DFT results

At the hybrid DFT (HSE06) level, TlTaOBr$_2$Cl$_2$ in C2 shows a theoretical minimum direct band gap of 3.16 eV, a theoretical band gap with SOC of 2.64 eV and a theoretical E$_g$^dir (with SOC) of 3.05 eV.
According to hybrid DFT (HSE06), ZnPt3O6 in Cmmm has a theoretical minimum direct band gap of 1.28 eV and a theoretical band gap with SOC of 1.11 eV.
According to hybrid DFT (HSE06), Cs$_2$AgAl$_3$F$_{12}$ in R$\bar{3}$m has a theoretical minimum direct band gap of 5.81 eV and a theoretical band gap with SOC of 5.72 eV.
According to DFT (r2SCAN), Zn$_5$Se$_4$S in P3m1 has a theoretical minimum direct band gap of 1.92 eV. Experimentally, ZnS0.2Se0.8 (P63mc) has a band gap of 2.84 eV (nanostructure, UV-vis absorption edge).
According to revTPSS, Na2In2GeS6 in Cc has a theoretical minimum direct band gap of 2.58 eV. In the lab, it shows a band gap of 3.17 eV (powder, 298 K, UV-vis diffuse reflectance).
At the hybrid DFT (HSE06) level, RbSbO$_3$ in P6$_3$22 shows a theoretical minimum direct band gap of 4.73 eV and a theoretical band gap with SOC of 4.58 eV.
At the hybrid DFT (HSE06) level, CsTlZn$_2$Cl$_8$ in R$\bar{3}$ shows a theoretical minimum direct band gap of 2.62 eV, a theoretical band gap with SOC of 2.55 eV and a theoretical E$_g$^dir (with SOC) of 2.58 eV.
At the hybrid DFT (HSE06) level, Rb$_2$CdPuO$_6$ in Fm$\bar{3}$m shows a theoretical minimum direct band gap of 2.15 eV.
At the GW (G₀W₀@r²SCAN) level, cubic Lu$_2$O$_3$ shows a theoretical minimum direct band gap of 5.90 eV, a quasiparticle residue at the top of the valence band of 0.78, a quasiparticle residue at the bottom of the conduction band of 0.85, a theoretical band gap with SOC of 5.70 eV and a theoretical E$_g$^dir (with SOC) of 5.70 eV. When it is measured, the band gap is 5.5 eV (optical edge) and the band gap is 5.8 eV (cubic).
At the hybrid DFT (HSE06) level, Ba2MnN3 in Cmce shows a theoretical minimum direct band gap of 1.55 eV.
According to G₀W₀@PBE, lorandite (TlAsS$_2$) (geometry optimized at the r²SCAN+rVV10 level) has a theoretical minimum direct band gap of 2.50 eV. Measurements on it find a band gap of 1.8 eV (lorandite).
According to r²SCAN+rVV10, NdO(NO$_3$) in Pcca (remark: 4f levels left out) has a theoretical minimum direct band gap of 3.32 eV.
At the r²SCAN+rVV10 level, RbTlLaYSe$_4$ in P2/m shows a theoretical minimum direct band gap of 2.20 eV.
At the hybrid DFT (HSE06) level, C$_{13}$H$_{18}$N$_2$O$_4$ in Cc shows a theoretical minimum direct band gap of 4.11 eV and a theoretical band gap with SOC of 4.09 eV.
According to hybrid DFT (HSE06), C14H24Cl12MnN8Nb6 in Fm-3m has a theoretical minimum direct band gap of 1.65 eV.
According to hybrid DFT (HSE06), Na$_2$MnF$_5$ in P2$_1$/c has a theoretical minimum direct band gap of 4.07 eV.
At the hybrid DFT (HSE06) level, NaYTe2 in R-3m shows a theoretical minimum direct band gap of 2.97 eV, a theoretical band gap with SOC of 1.52 eV and a theoretical E$_g$^dir (with SOC) of 2.64 eV.
At the hybrid DFT (HSE06) level, Cs$_2$B$_3$ON$_3$ in P321 shows a theoretical minimum direct band gap of 1.49 eV and a theoretical band gap with SOC of 1.48 eV.
At the hybrid DFT (HSE06) level, monoclinic InGaAl2O6 in C2/c, No. 15 shows a theoretical minimum direct band gap of 3.54 eV and a theoretical band gap with SOC of 3.54 eV.
At the hybrid DFT (HSE06) level, La2Mo3O12 in C2/c shows a theoretical minimum direct band gap of 5.26 eV, a D$_{calc}$ of 4.82 g cm⁻³ and a decomposition energy (negative if stable) of 21 meV/atom. As measured, it has a band gap of 3.6 eV (crystalline La2Mo3O12 with isolated MoO4 tetrahedra, powder, diffuse reflectance) and a density of 4.77 g/cm³ (289 K).
At the hybrid DFT (HSE06) level, AuScSnS3 in Pnma shows a theoretical minimum direct band gap of 1.65 eV, a theoretical band gap with SOC of 0.56 eV and a theoretical E$_g$^dir (with SOC) of 1.59 eV.
According to hybrid DFT (HSE06), Li2CeF6 in P-31m has a theoretical minimum direct band gap of 5.13 eV and a theoretical band gap with SOC of 5.02 eV.
At the hybrid DFT (HSE06) level, GaSbO$_3$ in R$\bar{3}$ shows a theoretical minimum direct band gap of 4.45 eV, a theoretical band gap with SOC of 4.00 eV and a theoretical E$_g$^dir (with SOC) of 4.44 eV.
At the hybrid DFT (HSE06) level, Cs$_2$CdSiSe$_4$ in C2/c shows a theoretical minimum direct band gap of 2.59 eV.
According to HSE06+D3, Dy$_2$GeCl$_2$ in R$\bar{3}$m (remark: 4f levels left out) has a theoretical minimum direct band gap of 0.88 eV and a theoretical band gap with SOC of 0.30 eV.
At the hybrid DFT (HSE06) level, BaCdV$_2$O$_7$ in Pnma shows a theoretical minimum direct band gap of 4.72 eV and a theoretical band gap with SOC of 4.72 eV.
At the r²SCAN+rVV10 level, Cs$_4$Re$_6$Se$_{13}$ in C2/c shows a theoretical minimum direct band gap of 1.26 eV and a theoretical band gap with SOC of 1.23 eV.
At the r²SCAN+rVV10 level, LiUO$_2$(PO$_4$)·4H$_2$O in P4/n shows a theoretical minimum direct band gap of 2.89 eV and a theoretical band gap with SOC of 2.59 eV.
According to DFT (r2SCAN), PbAlF$_5$ in I4/m has a theoretical minimum direct band gap of 6.04 eV and a theoretical band gap with SOC of 5.33 eV.
According to hybrid DFT (HSE06), NpSe2I2 in C2/m has a theoretical minimum direct band gap of 1.66 eV.
At the DFT (r2SCAN) level, Ca$_2$Rh$_3$O$_8$ in C2/m shows a theoretical minimum direct band gap of 0.39 eV.
According to hybrid DFT (HSE06), NiPS in Pbcn has a theoretical minimum direct band gap of 2.03 eV and a theoretical band gap with SOC of 1.93 eV.